First-principles data

formula; symmetry; case; functional; remark; result; expt.
monoclinic F6Sn2Zn; P2_1/c; -; DFT-r2SCAN; -; atomic volume 18.2 Å3/atom; -
orthorhombic Ge2PdYb; Immm; -; DFT-r2SCAN; -; "width of the hyperbolic frequency range 0.00 eV; average imaginary part of the interband relative permittivity (800–2500 nm) 41"; -
chalcopyrite As2GeMg; -; electrons as charge carriers; PBEsol on HSE06 bands; -; "total density-of-states effective mass at 300 K 0.11 m_0; effective density of states N_eff at 300 K 0.088 ×10¹⁹ per cm³; S (model, 1e18 cm⁻³, 300 K) -180 μV/K; modeled maximum power factor at 300 K 17 μW/(cm K²); high-frequency dielectric constant 9.80; static dielectric constant ε_0 12.0"; -
rhombohedral O87Ta16TeW16; R3m; -; DFT-r2SCAN; -; "density ρ 6.33 g/cm3; ΔE vs. competing phases 50 meV/atom; cohesive energy per atom 6.78 eV atom⁻¹"; -
tetragonal ordered ScZrSb0.5As0.5; I4mm; 121Sb Mössbauer effect; DFT-r2SCAN; -; "isomer shift (IS) at the Sb site relative to InSb 2.13 mm/s; Sb Mössbauer quadrupole coupling constant e²qQ -0.84 mm/s; EFG V_zz (Sb) 1.92 ×10²¹ V/m²; EFG asymmetry parameter η at the Sb site 0.00"; -
orthorhombic FeNi; Pmma; -; DFT-r2SCAN; -; "density ρ 8.45 g/cm3; ΔE vs. competing phases 40 meV/atom; cohesive energy per atom 4.72 eV atom⁻¹; DOS at E_F 0.51 per eV per atom"; FeNi (tetrataenite, P4/mmm): density 8.275 g/cm³ (calculated from cell)
orthorhombic CuLa2Mg3; Pmm2; -; DFT-PBEsol; -; atomic volume 25.0 Å3/atom; -
monoclinic I3LuO9; P2_1/c; -; DFT-PBEsol; -; atomic volume 14.3 Å3/atom; -
La3S4; R-3m; -; optPBE-vdW; -; E_form -2.24 eV atom⁻¹; La3S4 (I-43d): formation enthalpy -401 kcal/mol (298 K)
LiGaZrCl6; P-31c; -; r²SCAN+rVV10 shifted to the HSE06 gap; -; "index of refraction at 589 nm for light polarized perpendicular to the c-axis 2.05; refractive index n_c at 589 nm 2.09"; -
cubic F3Fe; Pm-3m; -; r²SCAN+SOC; -; m_L(Fe) with spins along the a direction 0.009 Bohr magnetons; -
InTa(PO4)2(SO4); Cc; interstitial Ta, in the growth that favours it most; r²SCAN with HSE06 band edges; -; formation energy (charge -1, Fermi level at VBM) 10.18 eV; -
Sr4InSn3; Pmm2; -; DFT-r2SCAN; -; "real dielectric function ε_1(633 nm) 11; optical dielectric constant (imaginary part, 633 nm) 14"; -
ZrO2; P42/nmc; Si on Zr's site, in the growth that favours it most; r²SCAN with HSE06 band edges; -; ΔH_f (E_F = E_VBM + E_g/2) 1.69 eV; -
amorphous Sn40Zn29Al18Ga13 oxide; -; -; r²SCAN with HSE06's shift; a learned potential made the glass; index of refraction at 633 nm 1.960; -
orthorhombic C2HfN4; Pbcn; -; DFT-r2SCAN; -; "mean atoms-in-molecules (AIM) basin volume for Hf 10.8 Å3; mean atoms-in-molecules (AIM) basin volume for C 6.7 Å3; mean atoms-in-molecules (AIM) basin volume for N 18.6 Å3"; -
orthorhombic AlGd2Ni2; Immm; -; DFT-r2SCAN; -; incompressibility 91 GPa; -
weberite-type NbNd3O7; Pnma; 300 K; DFT-r2SCAN; -; "Λ_median of heat-carrying phonons 13 nm; κ-weighted median phonon speed 2.5 km/s; κ-weighted median phonon relaxation time 5.6 ps"; -
tetragonal O3PbTi; -; -; DFT-r2SCAN; -; "O 2p orbital occupancy per atom 4.9; O 2p-band center vs. VBM (occupied states) -2.96 eV"; -
monoclinic BeCN2 (011); Cc; -; DFT-r2SCAN; may be polar; E_surf 0.86 J m-2; -
Hf2AuZn6; P-3m1; -; DFT-r2SCAN; -; "Hf 5d orbital occupancy per atom 3.6; band center ε_5d − E_F of occupied Hf states -1.89 eV; Au 5d orbital occupancy per atom 9.6; band center ε_5d − E_F of occupied Au states -5.46 eV; Zn 3d orbital occupancy per atom 10; band center ε_3d − E_F of occupied Zn states -7.61 eV"; -
half-Heusler CoSbTi; -; -; DFT-r2SCAN; -; "ratio of bulk to shear moduli (K/G) 1.82; speed of longitudinal sound waves 5.94 km/s; speed of sound (transverse waves) 3.35 km/s; average sound velocity 3.72 km/s; Debye temperature T_D 434 K; amorphous limit of the lattice thermal conductivity 1.1 W/(m K)"; longitudinal speed of sound 5.691 km/s (half-Heusler, ceramic), transverse speed of sound 3.237 km/s, Debye temperature 416 K (polycrystal, from elastic constants, from speeds of sound)
cubic ordered Cd0.75Zn0.25S; P-43m; substitutional indium impurity at the cadmium site, in the growth environment that most promotes this defect; r²SCAN with HSE06 band edges; -; "formation energy (charge +1, Fermi level at VBM) -1.71 eV; formation energy (charge 0, Fermi level at VBM) 0.59 eV"; -
orthorhombic CHfNb; Pmn2_1; -; DFT-r2SCAN; -; "partial DOS of Hf 5d states at E_F per eV and Hf atom 0.38; partial DOS of Nb 4d states at E_F per eV and Nb atom 0.56; partial DOS of C 2p states at E_F per eV and C atom 0.062"; -